DFT results

With r2SCAN+rVV10 and r2SCAN, we obtain for orthorhombic BaSrMgSb<sub>2</sub> in Cmc2<sub>1</sub> an electron–LO-phonon coupling constant α<sub>e</sub> of 0.843, a polaron binding energy E<sub>pol</sub> (electron) of 16 meV, an electron effective mass including polaronic renormalisation of 0.36 mₑ, an α<sub>h</sub> of 0.948, a polaron binding energy for holes of 18 meV and a polaron-renormalized hole effective mass of 0.48 mₑ.
Calculations on amorphous Si<sub>24</sub>S<sub>53</sub>Se<sub>13</sub>Te<sub>10</sub> with r2SCAN+rVV10 (remark: a learned potential made the glass) yield a mass per unit volume of 2.640 g/cm³, an elastic modulus of 12.347 GPa, a mean number of nearest neighbours of 2.500, an average bond distance of 2.216 Å and a ΔE<sub>form</sub> of -0.413 eV per atom.
With HSE06, we obtain for tetragonal ordered AgIn<sub>0.5</sub>Ga<sub>0.5</sub>Te<sub>2</sub>(101) surface in I-4 (outermost layer Ag, subsurface Te and Ag, from the bulk band edges) a surface electron affinity χ of 4.20 eV.
Calculations on orthorhombic CaMg<sub>4</sub>Cu<sub>2</sub> in Cmmm with r2SCAN yield a real part of the relative permittivity at 633 nm of -17 and an imaginary dielectric function ε<sub>2</sub>(633 nm) of 8.2.
Calculations on InAlN2 in I-42d with r2SCAN yield an rms displacement of In along c at 298 K of 0.068 Å, a root-mean-square displacement of indium perpendicular to the c axis at 298 K of 0.064 Å, an rms displacement of Al along c at 298 K of 0.061 Å, a root-mean-square displacement of aluminum perpendicular to the c axis at 298 K of 0.060 Å, an rms displacement of N along c at 298 K of 0.068 Å and a root-mean-square displacement of nitrogen perpendicular to the c axis at 298 K of 0.066 Å.
Calculations on cubic BiRhTe(100) surface in P2<sub>1</sub>3 with r2SCAN+rVV10 yield a valence band maximum below the vacuum level of 4.73 eV.
With r2SCAN, we obtain for PdAuTeO6 in C2/c (at 600 K) a lattice thermal conductivity (k<sub>L</sub>) of 5.1 W m-1 K-1, an isotopically pure lattice thermal conductivity of 5.2 W m-1 K-1, a lattice thermal conductivity at a grain size of 100 nm of 3.8 W m-1 K-1, a phonon thermal diffusivity of 1.7 mm²/s, a C<sub>V</sub> of 3.05 MJ/(m³ K) and a heat-capacity-weighted anharmonic linewidth (% of frequency) of 2.0.
Calculations on cubic ordered Ga<sub>0.125</sub>Al<sub>0.875</sub> in Fm-3m with r2SCAN yield an optical absorption per unit volume of a small spherical particle in water between 400 and 700 nm of 2.5 μm²/μm³ and an optical absorption per unit volume of a small spherical particle in water between 700 and 1350 nm of 1.0 μm²/μm³.
Calculations on cubic SrCu<sub>3</sub>O<sub>4</sub> in Pm-3n with r2SCAN+U yield a shear modulus G of 79 GPa and a Young's modulus E of 202 GPa.
With r2SCAN, we obtain for tetragonal HfPt<sub>12</sub>In<sub>3</sub> in P4/mmm an EFG asymmetry parameter η at the Hf site of 0.00.
With HSE06, we obtain for tetragonal CuIn<sub>3</sub>Sb<sub>2</sub>Te<sub>2</sub> in P-4m2 a calculated energy gap of 0.51 eV.
With PBEsol, we obtain for triclinic NaSr<sub>2</sub>InI<sub>2</sub>Br<sub>4</sub> in P1 (remark: without LO-TO splitting) a highest-frequency Γ mode without LO–TO splitting of 145 1/cm.
Calculations on tetragonal Y<sub>2</sub>RhAu<sub>3</sub>Al<sub>4</sub> in P-4m2 with r2SCAN yield an ε<sub>2</sub>^inter(3 eV) of 10 and an ε<sub>2</sub>^inter(5 eV) of 6.9.
Calculations on monoclinic ordered Hf<sub>0.5</sub>Ti<sub>1.5</sub>Bi in C2/m with r2SCAN yield a Hf 5d PDOS per atom integrated over occupied states of 3.1, a normalized first moment of the occupied Hf 5d projected density of states about E<sub>F</sub> of -2.14 eV, a Ti 3d PDOS per atom integrated over occupied states of 2.9, a normalized first moment of the occupied Ti 3d projected density of states about E<sub>F</sub> of -1.25 eV, a Bi 6s PDOS per atom integrated over occupied states of 1.7 and a normalized first moment of the occupied Bi 6s projected density of states about E<sub>F</sub> of -11.62 eV.
With PBEsol, we obtain for CsRbPdH4 in P-4n2 a speed of sound (shear waves, polycrystal) of 1.249 km s⁻¹ and a Debye temperature derived from elastic moduli of 149.0 K.
With PET-OMAD-S (machine-learned potential), we obtain for monoclinic Li<sub>6</sub>YLuAs<sub>4</sub> in C2/m a mean atomic volume of 16.9 Å³ per atom.
With r2SCAN+rVV10, we obtain for orthorhombic BaYAuTeSe<sub>2</sub>(001) surface in Cmcm (outermost layer a half layer of BaAuTe, subsurface Se) a surface formation energy of 0.60 J/m².
With r2SCAN, we obtain for cubic AcCd in Pm-3m a total spin moment M<sub>spin</sub> with spin–orbit coupling (SOC) of 0.19 μB per formula unit.
With PBEsol+U, we obtain for tetragonal ErLa<sub>2</sub>O<sub>4</sub>Cl in P4/mmm (remark: not the ground state) a magnetic moment per atom of 0.38 μB/atom.
Calculations on trigonal Ni<sub>5</sub>Al<sub>6</sub> in P-3m1 (spin-orbit: if heavy) with r2SCAN with the coupling to phonons yield a Sommerfeld constant from r2SCAN with any spin-orbit coupling correction included of 13.48 mJ/(mol K²).
In experiments on SbSI (Pnma), the optical gap is 1.95 eV (paraelectric, 300 K, optical absorption edge). Calculations on paraelectric antimony sulphoiodide in Pnma (structure from r2SCAN with the rVV10 vdW correction) with LC-ωPBE yield a calculated energy gap of 6.48 eV.
Calculations on CaLaAl2Si2 in P-3m1 with r2SCAN yield an optical absorption per unit volume of a small spherical particle in water between 400 and 700 nm of 14 μm²/μm³ and an optical absorption per unit volume of a small spherical particle in water between 700 and 1350 nm of 7.5 μm²/μm³.
With r2SCAN, we obtain for cubic LiScMgPt in F-43m a Sc 3d projected DOS at the Fermi level (states/eV per Sc atom) of 1.74 and a Pt 5d projected DOS at the Fermi level (states/eV per Pt atom) of 0.19.
With optPBE-vdW, we obtain for tetragonal MgY<sub>2</sub>Sc(110) surface in P4/mmm (film thickness 5.0 Å) a DOS near E<sub>F</sub> (about ±0.2 eV) of 2.198 states/eV per atom.
In the lab, bulk BiOBr0.5I0.5 (alloy, P4/nmm) shows a band gap of 1.86 eV (optical absorption edge). With rVV10, we obtain for an isolated sheet of tetragonal ordered BiOBr<sub>0.5</sub>I<sub>0.5</sub> in P4mm (1-layer-thick film) a calculated energy gap of 1.32 eV.
Calculations on orthorhombic MgSc<sub>2</sub>SnSi in Pmc2<sub>1</sub> with PBEsol yield a DOS near E<sub>F</sub> (about ±0.4 eV) of 0.464 states/eV per atom and a formation energy referenced to the P4/mbm phases of MgSc<sub>2</sub>Sn<sub>2</sub> and MgSc<sub>2</sub>Si<sub>2</sub> of 32.15 meV/atom.
With r2SCAN, we obtain for monoclinic Ti<sub>5</sub>P<sub>2</sub> in C2/c an average Bader volume of Ti of 12.9 Å^3 and an average Bader volume of P of 21.5 Å^3.
Calculations on a sulfur-on-boron antisite defect in monoclinic Sr<sub>3</sub>B<sub>2</sub>S<sub>6</sub> in C2/c (Δμ at the growth limit of lowest defect ΔH<sub>f</sub>) with r2SCAN with HSE06 band edges yield a defect formation energy E^f for a mid-gap Fermi level of 0.85 eV.
With TM, we obtain for tetragonal Ba<sub>2</sub>ScSe<sub>4</sub> in I4/mmm an E<sub>f</sub> of -1.79 eV per atom.
Calculations on orthorhombic Y<sub>3</sub>ZnN in Cmcm with r2SCAN yield an incompressibility of 80 GPa.
With r2SCAN+U, we obtain for monoclinic Cu<sub>2</sub>Ge<sub>3</sub>O<sub>8</sub> in C2/m (remark: without LO-TO splitting) a highest-frequency Γ mode without LO–TO splitting of 743 1/cm.
With r2SCAN, we obtain for Ca2FeSn2 in C2/m a DOS at the Fermi level (SOC included) of 0.23 per eV per atom.